Computed values

| formula | space group | system | method | result | observed |
|---|---|---|---|---|---|
| SrBiO2Br | P21/m | - | DFT-HSE06 | lattice constant a 7.134 Å; lattice constant b 4.260 Å; lattice constant c 7.918 Å | - |
| hexagonal AsAuC₂Ta₄ | P-6m2 | - | DFT-r2SCAN | lattice constant a 3.260 Å; lattice constant c 12.63 Å; density 14.57 g/cm³; mean distance to the nearest neighbour 2.337 Å; shortest distance from Ta to its first shell of neighbours 2.183 Å; longest distance from Ta to its first shell of neighbours 2.221 Å | - |
| monoclinic AsBiPSbTi₄ | P2/m | -3% biaxial strain in the (001) plane | DFT-r2SCAN | lattice constant a 6.289 Å; lattice constant b 3.578 Å; lattice constant c 6.943 Å; density 6.994 g/cm³; mean distance to the nearest neighbour 2.526 Å; shortest distance from P to its first shell of neighbours 2.371 Å | - |
| alpha-Ti | P6₃/mmc | - | DFT-PBEsol | lattice constant a 2.902 Å; lattice constant c 4.586 Å; density 4.752 g/cm³; mean distance to the nearest neighbour 2.840 Å | a = 2.95, c = 4.686 Å, density 4.508 g/cm³ (α (hcp), 298 K) |
| 1T-CNb₂S₂ | P-3m1 | at 1.5 GPa | r²SCAN+D3(BJ) | lattice constant a 3.261 Å; lattice constant c 8.449 Å; density 5.589 g/cm³; mean distance to the nearest neighbour 2.329 Å; shortest distance from C to its first shell of neighbours 2.227 Å; longest distance from C to its first shell of neighbours 2.227 Å | CNb2S2 (P-3m1) at ambient pressure: a = 3.269, c = 8.547 Å (diffraction) |
| rhombohedral BiI₃ | R-3 | - | r²SCAN0 | lattice constant a 7.663 Å; lattice constant c 21.717 Å | a = 7.525, c = 20.72 Å (rhombohedral layered, hexagonal setting, X-ray diffraction) |
| trigonal Al₉Ga₁₂Ge₂P₁₉ | P3 | far pair | DFT-r2SCAN | lattice constant a 10.27 Å; lattice constant c 9.506 Å; shortest distance between the two Ge atoms 6.725 Å | - |
| zircon-type CrO₄Y | - | - | DFT-r2SCAN | lattice constant a 7.128 Å; lattice constant c 6.260 Å; density 4.279 g/cm³; mean distance to the nearest neighbour 1.805 Å; shortest distance between two atoms 1.706 Å | a = 7.112, c = 6.251 Å (diffraction) |
| Nb12WO33 | C2 | +0.5% biaxial strain in the (100) plane | DFT-HSE06 | lattice constant a 22.29 Å; lattice constant b 3.828 Å; lattice constant c 17.87 Å; density 4.777 g/cm³; mean distance to the nearest neighbour 1.845 Å; shortest distance from Nb to its first shell of neighbours 1.773 Å | Nb12WO33 (C2): a = 22.3, b = 3.828, c = 17.749 Å (single crystal, single-crystal X-ray diffraction, on the paper's own axes) |
| hexagonal YbOs₂ intermetallic | P6₃/mmc | Sr_Yb, 1 in 12 | DFT-r2SCAN | lattice constant a 5.278 Å; lattice constant c 8.734 Å; mean distance from the doped site to its 16 nearest neighbours 3.176 Å; change in volume per atom 0.782 % | - |
| reidite (O₄SiZr) | - | S_O, 1 in 16 | DFT-HSE06 | lattice constant a 4.811 Å; lattice constant c 10.65 Å; mean distance from the doped site to its nearest neighbour 2.160 Å; change in volume per atom 5.119 % | - |
| tetragonal Ta₃B₂ (tantalum boride) | P4/mbm | Nb_Ta (12-fold site), 1 in 24 | DFT-r2SCAN | lattice constant a 6.184 Å; lattice constant c 3.285 Å; mean distance from the doped site to its 12 nearest neighbours 2.711 Å; change in volume per atom 0.019 % | - |
| ZrS2 | P21/m | - | DFT-r2SCAN | lattice constant a 5.100 Å; lattice constant b 3.848 Å; lattice constant c 6.595 Å; density 4.190 g/cm³; mean distance to the nearest neighbour 2.573 Å; β of the conventional cell 108.0 ° | ZrS2 (P-3m1): density 3.78 g/cm³ |
| tetragonal CsRbPb₂Br₆ (cesium rubidium lead bromide) | P4/mmm | - | DFT-HSE06 | lattice constant a 8.417 Å; lattice constant c 5.950 Å; density 4.382 g/cm³; mean distance to the nearest neighbour 3.220 Å; shortest distance from Cs to its first shell of neighbours 4.208 Å; longest distance from Cs to its first shell of neighbours 4.223 Å | - |
| monoclinic Sr₂Pd₄As₃ (strontium palladium arsenide) | C2 | - | DFT-r2SCAN | lattice constant a 6.105 Å; lattice constant b 6.105 Å; lattice constant c 10.51 Å | - |
| tetragonal CaNi₄Sb₂ (calcium nickel antimonide) | P4₂/mnm | - | DFT-r2SCAN | lattice constant a 7.625 Å; lattice constant c 3.923 Å; density 7.549 g/cm³; mean distance to the nearest neighbour 2.584 Å; shortest distance between two atoms 2.501 Å | - |
| CdPb4Se5 | I4/mmm | -1% biaxial strain in the (110) plane | DFT-HSE06 | lattice constant a 4.316 Å; lattice constant c 29.94 Å; density 7.957 g/cm³; mean distance to the nearest neighbour 2.870 Å; shortest distance from Se to its first shell of neighbours 2.742 Å; longest distance from Se to its first shell of neighbours 3.232 Å | - |
| Na3AlF6 | I4/mmm | at 20 GPa | DFT-HSE06 | lattice constant a 5.470 Å; lattice constant c 7.484 Å; density 3.114 g/cm³; mean distance to the nearest neighbour 1.828 Å; shortest distance from Na to its first shell of neighbours 1.942 Å; longest distance from Na to its first shell of neighbours 2.143 Å | Na3AlF6 (cryolite, P21/c) at ambient pressure: density 2.97 g/cm³ (298 K) |
| Ba2MgHgAs4 | I-4m2 | - | DFT-r2SCAN | lattice constant a 4.248 Å; lattice constant c 23.94 Å; density 6.144 g/cm³; mean distance to the nearest neighbour 2.956 Å | - |
| tetragonal Co₅CuAl₄ intermetallic | P4/mmm | at 2.5 GPa | DFT-r2SCAN | lattice constant a 2.830 Å; lattice constant c 13.91 Å; density 6.946 g/cm³; mean distance to the nearest neighbour 2.432 Å; shortest distance from Al to its first shell of neighbours 2.426 Å; longest distance from Al to its first shell of neighbours 2.830 Å | - |
| ferruccite (BF₄Na) | Cmcm | - | DFT-HSE06 | lattice constant a 6.882 Å; lattice constant b 6.252 Å; lattice constant c 6.865 Å | a = 6.842, b = 6.272, c = 6.795 Å (293 K, synchrotron powder XRD, on the paper's own axes) |
| trigonal Cd₅Se₅TeZn | P3 | - | DFT-r2SCAN | lattice constant a 7.498 Å; lattice constant c 7.074 Å | - |
| KBH4 | P42/nmc | - | vdW-DF2 | lattice constant a 4.713 Å; lattice constant c 6.590 Å | a = 4.7, c = 6.598 Å (10 K, X-ray powder diffraction) |
| cubic CeOs₄P₁₂ (cerium osmium phosphide) | Im-3 | - | vdW-DF3-opt2 | lattice constant a 8.099 Å | a = 8.075 Å (skutterudite) |
| trigonal S₅Sn₃Te₃Zr | P3m1 | at 1 GPa | r²SCAN+D3(BJ) | lattice constant a 3.782 Å; lattice constant c 24.65 Å; density 5.386 g/cm³; mean distance to the nearest neighbour 2.667 Å; shortest distance from Zr to its first shell of neighbours 2.546 Å; longest distance from Zr to its first shell of neighbours 2.546 Å | - |
| pyrite-type RhSe₂ | - | - | HSEsol | lattice constant a 5.943 Å | a = 5.964 Å (C2) |
| YNiZn4 | P-6m2 | Ga substituting for Zn (8-fold site), 4.17% Ga | DFT-r2SCAN | lattice constant a 5.134 Å; lattice constant c 4.148 Å; mean distance from the doped site to its 8 nearest neighbours 2.575 Å; change in volume per atom 0.128 % | - |
| TmFeO3 | Pnma | - | PBE+U | lattice constant a 5.604 Å; lattice constant b 7.670 Å; lattice constant c 5.256 Å | a = 5.576, b = 7.584, c = 5.251 Å (diffraction, on the paper's own axes) |
| L10 FeNi | P4/mmm | - | DFT-PBEsol | lattice constant a 2.467 Å; lattice constant c 3.534 Å; density 8.846 g/cm³; mean distance to the nearest neighbour 2.467 Å; shortest distance from Ni to its first shell of neighbours 2.467 Å; longest distance from Ni to its first shell of neighbours 2.483 Å | a = 2.533, c = 3.582 Å (tetrataenite, X-ray diffraction); FeNi (tetrataenite, P4/mmm): density 8.275 g/cm³ (calculated from cell) |
| trigonal MgCd₂S₃ (magnesium cadmium sulfide) | P3m1 | -2% biaxial strain in the (0001) plane | DFT-r2SCAN | lattice constant a 4.036 Å; lattice constant c 20.39 Å; density 3.987 g/cm³; mean distance to the nearest neighbour 2.487 Å; shortest distance from S to its first shell of neighbours 2.445 Å; longest distance from S to its first shell of neighbours 2.538 Å | - |
| orthorhombic Ni₂SeTeY₇ | Imm2 | - | DFT-r2SCAN | lattice constant a 3.859 Å; lattice constant b 15.37 Å; lattice constant c 9.510 Å; density 5.572 g/cm³; mean distance to the nearest neighbour 2.899 Å; shortest distance from Se to its first shell of neighbours 3.014 Å | - |
| beta-TaNO | P21/c | - | DFT-r2SCAN | lattice constant a 4.971 Å; lattice constant b 5.035 Å; lattice constant c 5.186 Å; density 10.95 g/cm³; mean distance to the nearest neighbour 2.022 Å; β of the conventional cell 99.63 ° | a = 4.968, b = 5.037, c = 5.185 Å (powder, on the paper's own axes) |